Formula, Space group, System, expt., Theory, Remark, Result
hexagonal Al3AgY3Si2, P-62m, -, -, DFT (r2SCAN), -, principal EFG component Vzz at the Y site 2.24 ×10²¹ V/m²; electric field gradient asymmetry η at the yttrium nucleus 0.46; principal EFG component Vzz at the Ag site -3.74 ×10²¹ V/m²; electric field gradient asymmetry η at the silver nucleus 0.00; principal EFG component Vzz at the Al site -0.75 ×10²¹ V/m²; electric field gradient asymmetry η at the aluminum nucleus 0.76
TaRu2Zn, P4/mmm, -, -, DFT (r2SCAN), -, principal EFG component Vzz at the Ta site 6.04 ×10²¹ V/m²; electric field gradient asymmetry η at the tantalum nucleus 0.00; modulus of the tantalum nuclear quadrupole coupling e²Qq/h 463 MHz; highest-frequency Ta NQR line 99.2 MHz; principal EFG component Vzz at the Ru site -6.58 ×10²¹ V/m²; electric field gradient asymmetry η at the ruthenium nucleus 0.00
tetragonal MgBaO2, P4/nmm, -, -, PET-OMat-S (machine-learned potential), -, lowest zone-center optical phonon frequency (negative if imaginary) 76.73 cm^-1
CdZnSe2, P3m1, -1.2% biaxial strain in the (0001) plane, -, DFT (PBEsol), -, unit-cell parameter a 4.079 angstrom; cell length c 6.899 angstrom; crystallographic density Dx 5.608 g/cc; average nearest-neighbour interatomic distance 2.484 angstrom; minimum distance from Zn to its nearest neighbors 2.435 angstrom; first-shell Zn bond distance (max.) 2.476 angstrom
monoclinic Pt2Rh2Mo, C2/m, -, -, DFT (r2SCAN), -, Mo 4d partial density of states at the Fermi level per eV per Mo atom 0.90; Rh 4d partial density of states at the Fermi level per eV per Rh atom 1.22; Pt 5d partial density of states at the Fermi level per eV per Pt atom 0.81
cubic Lu2O3(110)/cubic AlAs(110) stack, -, -, -, r²SCAN+rVV10 with HSE06 band edges, -, VBO (Lu2O3 relative to AlAs) -2.36 eV; CBO (Lu2O3 relative to AlAs) 1.37 eV
cubic Mg3Pr, Fm-3m, -, -, DFT (r2SCAN), -, ε1 at 633 nm -0.89; imaginary permittivity ε″ at 633 nm 18
orthorhombic ZrPt2Ge, Cmcm, -, -, DFT (r2SCAN), -, electronic density of states N(EF) with SO coupling 0.42 per eV per atom
hexagonal KSrBe2B2O6F, P6_3/m, -, -, DFT (r2SCAN), -, per-atom electron population of the occupied F(2p) states 5.6; DOS-weighted average of E − E_VBM over occupied F 2p states -4.00 eV
orthorhombic NbMg2BO6, Pnma, -, -, DFT (r2SCAN), -, energy spacing of the two uppermost valence bands 0.00 eV
Co2PtPd, P4/mmm, -, -, vdW-DF2, -, total magnetic moment per atom 1.07 Bohr magnetons per atom
orthorhombic Al2Au2Ba3, Immm, -, -, DFT (r2SCAN), -, ħω_p 2.96 eV; √⟨v_F²⟩ 4.24 ×10⁵ m/s; ρ0 × λ 25.4 ×10⁻¹⁶ Ω m²; minimum plasma energy ħω_p 2.01 eV; maximum plasma energy ħω_p 4.01 eV; ρλ product along the best axis 15.4 ×10⁻¹⁶ Ω m²
tetragonal Al4InPSb4, I-4, -, -, DFT (PBEsol), -, volume per atom 28.0 Å³/atom
In3GaB2As6, P3m1, -, -, DFT (PBEsol), -, lowest zone-center optical phonon frequency (negative if imaginary) 28.87 cm^-1
rhombohedral ReK3TeO8, R3m, -, -, r²SCAN shifted to the HSE06 gap, -, direct absorption edge (α = 1 μm⁻¹) 4.97 eV; calculated blueshift of the absorption onset from the bandgap 0.15 eV; direct absorption edge (α = 10 μm⁻¹) 5.57 eV; direct-transition absorption coefficient α(589 nm) 0.00 per μm; ideal solar conversion efficiency of a 0.5 micron thick PV cell without phonon-assisted absorption 0.0 %
hexagonal Mn6LiGe6, P6/mmm, -, -, DFT (r2SCAN), the magnetic order is undecided, maximum local magnetic moment 2.53 Bohr magnetons; magnetic polarization J 0.90 T; absolute DOS spin polarization at EF 31 %; energy gain of the FM state over the most stable alternative spin configuration 1 meV per magnetic atom
cubic U3PbCs4O12, Im-3m, -, -, hybrid DFT (HSE06), -, calculated smallest valence-to-conduction band separation at the same k-point 3.78 eV; calculated band gap including spin-orbit coupling 3.04 eV; calculated min. direct gap (incl. SOC) 3.04 eV
SrAl4S7, C2/c, -, -, DFT (r2SCAN), -, E_f -1.50 eV atom⁻¹
C8H4Cu2IN5, C2/c, -, -, r²SCAN+rVV10, -, E_f 0.12 eV atom⁻¹
orthorhombic ZrI3, Pmmn, -, ZrI3 (phase not stated): formation enthalpy = -397.48 kJ/mol (298 K), DFT (PBE), -, E_f -0.98 eV atom⁻¹
cubic Ca6Sb2ON, Fm-3m, -, -, DFT (r2SCAN), -, electronic density of states N(EF) with SO coupling 0.22 per eV per atom
monoclinic KCoSe2O8, C2/m, -, -, r²SCAN+U shifted to the HSE06 gap, -, calculated blueshift of the absorption onset from the bandgap 0.09 eV; direct absorption edge (α = 10 μm⁻¹) 3.16 eV; direct-transition absorption coefficient α(589 nm) 0.00 per μm; ideal solar conversion efficiency of a 0.5 micron thick PV cell without phonon-assisted absorption 4.5 %
orthorhombic Nb3Hf, Immm, -, -, DFT (r2SCAN), -, bulk modulus 151 GPa
monoclinic PbP2O6, C2/m, -, PbP2O6 (P21/c): volume = 13.91 Å³/atom (diffraction), hybrid DFT (HSE06), -, volume per atom 15.1 Å³/atom